Calculations on Cu2Ag (space group P4/nmm) with r2SCAN+SOC yield a DOS within ~0.2 eV of E$_{F}$ of 0.289 states/eV per atom.
Calculations on MoCl3 (space group P-31c) with r2SCAN+U+rVV10 yield an average vibrational frequency of the molybdenum atoms of 176 cm^-1 and an average vibrational frequency of the chlorine atoms of 202 cm^-1.
With r2SCAN meta-GGA, we obtain for Au1 Hg1 Mg4 (space group Pmc2$_{1}$, no. 26) a ρ(300 K) of 9.6 micro-ohm cm.
Calculations on single-layer MoTe$_{2}$/MoSi$_{2}$ (110) with r2SCAN+rVV10 with HSE06 band edges (remark: this method failed a lab check: a barrier's change between two contacts, against spectra) yield an electron injection barrier of 0.569 eV and a hole injection barrier of 0.807 eV.
With r2SCAN+U, we obtain for Fe3V5O16 (space group P2) a ΔE$_{f}$ of -2.14 eV atom⁻¹.
Calculations on La-site Y ($\mathrm{Y_{La}}$) in Ge1 La2 Mg1 O6 (space group R$\bar{3}$, no. 148) (1 out of 8) with r2SCAN meta-GGA yield a ΔE$_{sub}$ of 0.33 eV.
Calculations on tantalum ditelluride (TaTe$_{2}$) (space group P6$_{3}$/mmc, no. 194) with r2SCAN+rVV10 yield a volume of 27.3 A^3/atom. Experiment gives TaTe2 (C2/m) a volume of 26.32 Å³/atom (diffraction).
With r2SCAN+rVV10, we obtain for Fm-3m KCl(100) on Cmcm YBO3(100) a work of separation of 0.661 J/m², a shortest nearest-neighbor distance across the interface of 2.70 Å and a dipole-induced potential shift at the interface of -0.576 eV.
Calculations on In2 Mn1 O8 Os1 (space group Cmmm, no. 65) with r2SCAN+U yield a mean Bader basin volume V$_{Bader}$ of Mn of 8.8 Å^3, a mean Bader basin volume V$_{Bader}$ of In of 11.4 Å^3, a mean Bader basin volume V$_{Bader}$ of Os of 9.4 Å^3 and a mean Bader basin volume V$_{Bader}$ of O of 12.8 Å^3.
With r2SCAN meta-GGA, we obtain for SrLa3Ni8 (space group R3m) an unscreened Drude plasma frequency ħω_p of 2.98 eV, a lowest-energy plasmon of 10.22 eV, a solar absorptance of an opaque sample of 40 %, a daylight transmittance of a 10 nm film of 21 %, a width of the energy range where the principal components of Re ε differ in sign of 0.00 eV and an interband ε$_{2}$ averaged over 800–2500 nm of 47.
With r2SCAN+rVV10 shifted to the HSE06 gap, we obtain for NaClO4·2H2O (space group P-1) a n$_{∞}$ of 1.49, a high-frequency dielectric constant ε$_{∞}$ of 2.22, a n(589 nm) of 1.50, a long-wavelength birefringence of 0.028, an optical birefringence at 589 nm of 0.028 and an Abbe coefficient of 80.
With r2SCAN meta-GGA, we obtain for Ag2 F14 Mg1 Zr2 (space group C2/m, no. 12) (remark: has imaginary modes) a most negative phonon frequency of -22 cm^-1, a maximum phonon frequency of 657 cm^-1 and a highest zone-center longitudinal optical phonon frequency of 654 cm^-1.
Calculations on O-site S ($\mathrm{S_{O}}$) (6-fold site) in actinium oxide (Ac$_{2}$O$_{3}$) (space group P$\bar{3}$m1, no. 164) (1 out of 27) with SevenNet-0 (machine-learned potential) yield a ΔE$_{sub}$ of 1.61 eV.
With r2SCAN meta-GGA, we obtain for Ag1 Ca15 Ge16 N32 (space group I$\bar{4}$, no. 82) a net magnetization of 0.00 Bohr magnetons per atom.
With r2SCAN+U, we obtain for magnesium manganite (MgMn$_{2}$O$_{4}$) (space group Imma, no. 74) a largest on-site spin moment (sphere-integrated) of 3.92 μB and an E(best non-AM order) − E(best AM order) of -25 meV per magnetic atom.
With r2SCAN+rVV10, we obtain for RuAl(110) on Nb-ended NbB2(0001) (aluminium diboride structure) a work of separation of 5.22 J/m², an effective work of adhesion min(W$_{sep}$, 2γ_metal) of 5.22 J/m², a wetting angle of 21 degrees and an interfacial separation of 2.26 Å.
Calculations on Ag1 In1 Sr3 (space group Cmcm, no. 63) with r2SCAN meta-GGA yield a volume-normalized absorption cross section of a small nanosphere in water (400–700 nm) of 41 μm²/μm³ and a volume-normalized absorption cross section of a small nanosphere in water (700–1350 nm) of 7.6 μm²/μm³.
Calculations on Ag1 Al1 S4 Sn1 (space group Imma, no. 74) with HSE06+SOC yield a thermopower of the undoped material at 900 K assuming DOS-proportional scattering of -734 μV/K.
Calculations on C2 Ga1 In1 V4 (space group P$\bar{6}$m2, no. 187) with r2SCAN meta-GGA yield a mean Bader basin volume V$_{Bader}$ of V of 9.7 Å^3, a mean Bader basin volume V$_{Bader}$ of In of 21.2 Å^3, a mean Bader basin volume V$_{Bader}$ of Ga of 18.3 Å^3 and a mean Bader basin volume V$_{Bader}$ of C of 10.9 Å^3.
Calculations on C3H12N12O3 (space group P-1) with r2SCAN+rVV10 yield an electron band mass of 17.00 m_0.
Calculations on WMoIrCu (space group Pmm2) (at 10 GPa) with r2SCAN meta-GGA yield a cell parameter a of 2.700 Å, a length of lattice vector b of 4.331 Å, a lattice parameter c of 4.754 Å, a mass per unit volume of 16.00 g/cm^3, a mean nearest-neighbour distance of 2.663 Å and a min. Ir–1NN distance of 2.650 Å.
With r2SCAN meta-GGA, we obtain for Ba2 Bi1 Sn6 (space group P$\bar{3}$m1, no. 164) a L* value of 83, a CIELAB a* of 2, a CIELAB b* of 3 and a C* of 4.
With r2SCAN+rVV10, we obtain for a cubic KCl (100)/trigonal SnS$_{2}$ (0001) junction a work of separation of 0.211 J/m², a shortest nearest-neighbor distance across the interface of 3.49 Å and a dipole-induced potential shift at the interface of -0.0651 eV.
Calculations on Zr-site Sc ($\mathrm{Sc_{Zr}}$) in orthorhombic-I zirconia (Δμ at the growth limit of lowest defect ΔH$_{f}$) with r2SCAN with HSE06 band edges yield a charge-state -1 formation energy (E$_{F}$ at the VB maximum) of 2.70 eV.
With r2SCAN+SOC, we obtain for As2 Cd1 Fr4 (space group R$\bar{3}$m, no. 166) a spin-splitting energy ΔE (VB) of 0.00 meV, a valence-band spin-splitting coefficient α of 0.00 eV Å, a conduction band spin-splitting energy of 0.00 meV and a spin-splitting coefficient α for conduction electrons of 0.00 eV Å.
Calculations on BaV2TeO8 (space group C2/m) with HSE06 hybrid DFT yield a theoretical direct gap E$_{g}$^dir of 2.92 eV, a theoretical fundamental gap including spin–orbit effects of 2.49 eV and a theoretical direct band gap with SOC of 2.87 eV.
With r2SCAN meta-GGA, we obtain for KLuW2O8 (space group C2/c) an electron band mass of 3.60 m_0.
With r2SCAN meta-GGA, we obtain for Cs4RbF6 (space group R-3c) an E$_{hull}$ of 54 meV atom⁻¹, a cohesive energy (E$_{coh}$) of 3.38 eV atom⁻¹ and a mass per unit volume of 4.37 g/cm^3.
Calculations on a rhombohedral PdCoO$_{2}$ (0001)/tetragonal TiSb$_{2}$ (112) junction, fit 2 with r2SCAN+rVV10 yield a work of separation of 3.80 J/m², a shortest nearest-neighbor distance across the interface of 2.45 Å and a work function of PdCoO$_{2}$ minus that of TiSb$_{2}$ of 0.162 eV.
With r2SCAN meta-GGA, we obtain for Ge1 Si7 (space group P$\bar{4}$3m, no. 215) a direction-averaged coefficient of linear thermal expansion (CLTE) at 300 K of 3.4 10⁻⁶/K, a mean CLTE, 300 K to 1000 K of 4.4 10⁻⁶/K, a coefficient of thermal expansion at 300 K in the full quasiharmonic approximation of 3.4 10⁻⁶/K, a mean Gruneisen coefficient γ(300 K) of 0.57, a thermal pressure coefficient at 300 K of 0.93 MPa/K and a ZPE-induced relative change in equilibrium volume of 0.47 % of volume.
Calculations on B2 Ba1 Be2 O6 (space group Fddd, no. 70) with r2SCAN meta-GGA yield a mean Bader basin volume V$_{Bader}$ of Ba of 23.9 Å^3, a mean Bader basin volume V$_{Bader}$ of Be of 1.4 Å^3, a mean Bader basin volume V$_{Bader}$ of B of 1.5 Å^3 and a mean Bader basin volume V$_{Bader}$ of O of 15.0 Å^3.
With HSE06 hybrid DFT, we obtain for Ca1 Hf7 O15 (space group P1, no. 1) a theoretical direct gap E$_{g}$^dir of 5.86 eV, a theoretical fundamental gap including spin–orbit effects of 5.83 eV and a theoretical direct band gap with SOC of 5.86 eV.